Simulation summary

compound & symmetry & case & method & result & lab value \\
\hline
MnSiN2 & Pna21 & start: HSE06 & G0W0 from HSE06 & band gap by G0W0 from HSE06 4.28 eV; least direct gap within one spin by G0W0 from HSE06 4.90 eV; splitting of the conduction edge between the spins by G0W0 from HSE06 0.00 eV; splitting of the valence edge between the spins by G0W0 from HSE06 0.00 eV & band gap = 3.5 eV (powder, diffuse reflectance) \\
high-temperature V$_{3}$O$_{5}$ & - & - & r2SCAN & density 4.78 g/cm³; energy above competing phases -6 meV/atom; cohesive energy 6.20 eV/atom; states at Fermi level 0.44 per eV per atom & V3O5 (P2/c): density = 4.73 g/cm³ \\
NbTa$_{3}$P$_{4}$ & C2 & - & PBE & formation energy -0.98 eV per atom & - \\
ZrAlCN & R3m & - & PBEsol & lowest optical phonon at the zone centre (negative if imaginary) 166.6 cm⁻¹ & - \\
Be$_{2}$RhNi & Fm$\bar{3}$m & - & r2SCAN & density 7.75 g/cm³; energy above competing phases -18 meV/atom; cohesive energy 5.03 eV/atom; states at Fermi level 0.27 per eV per atom & - \\
rocksalt BaS & Fm$\bar{3}$m & +1% isotropic strain within the (001) plane & GW (G0W0 from PBE) & calculated smallest direct gap 3.717 eV & unstrained BaS (NaCl structure, Fm-3m): smallest direct gap = 3.94 eV (2 K, at X) \\
Cs$_{4}$O$_{4}$C & Cmc2$_{1}$ & - & r2SCAN & density 4.30 g/cm³; energy above competing phases 44 meV/atom; cohesive energy 3.99 eV/atom & - \\
2H-SnS2 & P-3m1 & +0.75% shear strain between [11-20] and [0001] & PBE+D3(BJ) & mean distance to the nearest neighbour 2.582 Å; shortest distance from S to its first shell of neighbours 2.582 Å; longest distance from S to its first shell of neighbours 2.585 Å & - \\
zincblende GaN & F$\bar{4}$3m & - & PET-OMAD-S (machine-learned potential) & shear modulus (Hill average) 100.3 GPa; Young's modulus (Hill average) 253.7 GPa; elastic constant C11 261.3 GPa; elastic constant C12 138.8 GPa; elastic constant C44 139.6 GPa; highest zone-centre vibration of the computed cell 657.2 cm⁻¹ & C11 = 285 GPa (4.7 K, picosecond acoustics); GaN (F-43m): Young's modulus = 293 GPa (film, Berkovich nanoindentation), C12 = 149 GPa (film, 515 nm, 295 K, surface Brillouin scattering), C44 = 157.7 GPa (film, 515 nm, 295 K, surface Brillouin scattering); GaN (hexagonal, P63mc): shear modulus = 121 GPa (Voigt average of measured single-crystal stiffnesses) \\
MoSe2, doped with 10^20.7 cm⁻³ Nb, grown at 1100 °C with anion share 0.72 & - & - & VASP (PBEsol with hybrid band edges) & log10 of the holes per cm³ 20.70; log10 of the solubility per cm³ 20.77; supersaturation -0.0432 eV & - \\
TaWAl10 & P312 & - & SevenNet-l3i5 (machine-learned potential) & lowest optical phonon at the zone centre (negative if imaginary) 75.20 cm⁻¹ & - \\
α-BeO & - & -1.5% isotropic strain within the (0001) plane & MACE-MPA-0 (machine-learned potential) & volume 6.9 Å³ per atom & unstrained BeO (P63mc): volume = 6.90 Å³/atom (diffraction) \\